Simulation summary

crystal & space group & system & observed & functional & remark & result \\
\hline
La$_2$YInN & P4/mmm & - & - & r2SCAN+rVV10 & - & number of electrons in occupied 5s states per In atom 1.2; occupied In 5s band center relative to the Fermi level -5.37 eV; number of electrons in occupied 5p states per In atom 2.3; occupied In 5p band center relative to the Fermi level -1.36 eV; number of electrons in occupied 2p states per N atom 4.0; occupied N 2p band center relative to the Fermi level -3.32 eV \\
La$_5$Se$_7$ & C2/m & - & - & r2SCAN+rVV10 & - & V/N 30.0 Å³/atom \\
Cs2KTlF6 & Fm-3m & - & - & r2SCAN+rVV10 & - & G 17 GPa; E-modulus 45 GPa \\
Gd(SeO$_3$)Cl & Pnma & - & - & r2SCAN meta-GGA & - & energy separation to the next valence band of the same spin 0.01 eV \\
LiSi$_2$N$_3$ & Cmc2$_1$ & H interstitial (H$_\text{i}$) & - & HSE06 hybrid DFT & - & (+/-) thermodynamic transition level above the valence band edge 3.84 eV; (+/-) thermodynamic transition level below the conduction band edge 2.66 eV \\
Sr$_3$Y$_2$O$_6$ & I4/mmm & electron carriers & - & r2SCAN + SOC & - & Seebeck coefficient α for a doping density of 1e+18/cm³ at 900 K -531 μV/K; Seebeck coefficient α for a doping density of 1e+19/cm³ at 900 K -335 μV/K; Seebeck coefficient α for a doping density of 1e+20/cm³ at 900 K -160 μV/K \\
MgZn$_3$V$_2$O$_8$ & R$\bar{3}$m & - & - & PBEsol+DMFT & - & long-time d-shell moment in the paramagnet (maximum over sites) 0.970 μ_B; max. instantaneous d moment 1.540 μ_B \\
layered Li$_2$MnO$_3$ & C2/m & - & optical gap 2.03 eV (roughly, at an unstated temperature, from the optical absorption edge) & HSE06 hybrid DFT & - & calculated band gap 4.20 eV \\
Gd$_2$CF$_2$ & P$\bar{3}$m1 & absolute temperature 600 K & - & r2SCAN meta-GGA & - & upper cut-off frequency enclosing 50% of the integrated spectral thermal conductivity κ(ω) 67 1/cm; upper cut-off frequency enclosing 90% of the integrated spectral thermal conductivity κ(ω) 239 1/cm \\
CdMnCl$_4$ & R$\bar{3}$m & - & - & r2SCAN+U+rVV10 & - & shortest Mn–Cl bond length 2.56 angstrom; shortest Cd–Cl bond length 2.62 angstrom \\
BaSr$_2$S$_3$ & Immm & - & - & HSE06 hybrid DFT & - & calculated band gap 3.28 eV \\
RbMnThS$_3$ & Cmcm & - & - & r2SCAN+rVV10 & - & average atomic basin volume of rubidium from Bader analysis 27.7 Å3; average atomic basin volume of manganese from Bader analysis 13.7 Å3; average atomic basin volume of thorium from Bader analysis 21.3 Å3; average atomic basin volume of sulfur from Bader analysis 32.0 Å3 \\
LaIr$_4$B$_4$ & P4$_2$/n & - & - & r2SCAN meta-GGA & - & compression modulus 242 GPa \\
NbNi$_2$Al & P6$_3$/mmc & Zn-for-Al substitution (ZnAl), 1 of 8 replaced & - & r2SCAN+SOC & doubtful: the average over energy may be far from the value at the Fermi level itself, and can even change the other way & N(E) within ~0.4 eV of E$_F$ 0.522 states/eV per atom \\
Fe$_4$Ir & I4/m & (110) facet, terminated by Fe over Fe and Ir & - & r2SCAN meta-GGA & - & shift of the outer Fe atoms toward the vacuum, relative to the slab midplane -0.05 angstrom \\
YCrSnO$_6$ & Cc & - & - & r2SCAN+U & - & Cr magnetic moment 1.06 μ_B \\
GeF$_4$ & I$\bar{4}$3m & external pressure of 3 GPa & - & rVV10 & - & lowest Γ-point phonon frequency excluding acoustic modes (imaginary reported as negative) 152.3 1/cm \\
amorphous Si3N4 & - & interstitial Pt, mean over sites & - & HSE06 hybrid DFT & this method failed its lab check in oxides; a learned potential made the glass; only 2 of 6 sites gave a value & effective correlation energy U for charge state +2 0.69 eV \\
BaCu$_3$Ge$_2$ & C2/m & - & - & r2SCAN meta-GGA & - & number of electrons in occupied 4p states per Ge atom 3.5; occupied Ge 4p band center relative to the Fermi level -2.76 eV \\
Pt$_5$Sn$_2$ & P4/mmm & - & - & r2SCAN meta-GGA & - & net magnetic moment μ 0.00 μB per atom \\
Fe$_3$InSn$_2$ & P6/mmm & external pressure of 4 GPa & - & r2SCAN meta-GGA & - & net magnetic moment μ 0.00 μB per atom \\
La4PSeS2 & P2/m & - & - & r2SCAN+rVV10 & - & compression modulus 81 GPa \\
a-Hf$_{30.2}$Y$_{3.7}$O$_{66}$ & - & - & - & r2SCAN+rVV10 & a learned potential made the glass & electronic dielectric constant 4.39; ε$_{static}$ 20.9 \\
Y$_4$Ta$_2$Si$_3$C$_3$ & C2/c & - & - & r2SCAN meta-GGA & - & ΔE$_f$ -0.69 eV per atom \\
NbSi$_2$/InAs(110) & - & - & - & r2SCAN meta-GGA & - & interfacial energy 1.56 J/m² \\
TiZn$_2$Si & P4/mmm & biaxially strained by +2% in the (001) plane, cell otherwise fixed & - & DFT-LDA & - & N(E) within ~0.2 eV of E$_F$ 0.297 states/eV per atom; average band velocity magnitude at E$_F$ 6.286 10⁵ m/s; E(ε) − E(0) 11.10 meV per atom; average in-plane normal stress (+ tensile, − compressive) 6.304 GPa \\
ScRh$_2$Ga & P4/mmm & - & - & r2SCAN meta-GGA & - & zz component of the Ga electric-field-gradient tensor in its principal axis system 2.76 ×10²¹ V/m²; η$_Q$(Ga) 0.00; abs(C$_Q$) for Ga 11.4 MHz; highest-frequency Ga NQR line 5.71 MHz \\
Ta$_9$VO$_{25}$ & I$\bar{4}$ & electron carriers & - & HSE06 + SOC & - & Seebeck coefficient α for a doping density of 1e+18/cm³ at 900 K -681 μV/K; Seebeck coefficient α for a doping density of 1e+19/cm³ at 900 K -483 μV/K; Seebeck coefficient α for a doping density of 1e+20/cm³ at 900 K -284 μV/K; Seebeck coefficient α for a doping density of 1e+21/cm³ at 900 K -97 μV/K \\
AgBiO(SeO4) & C2/c & - & - & r2SCAN meta-GGA & - & V/N 16.6 Å³/atom \\
DyNi2B2C (dysprosium nickel borocarbide) & No. 139 & - & - & r2SCAN meta-GGA & - & maximum phonon energy 160 meV \\
In$_5$N$_4$P & R3m & - & - & r2SCAN meta-GGA & without LO-TO splitting & maximum zone-center phonon frequency (no LO-TO splitting) 568 1/cm \\
BaSnTeO6 & P-31c & - & - & r2SCAN meta-GGA & - & specific heat at constant volume at 298 K 0.351 J g⁻¹ K⁻¹ \\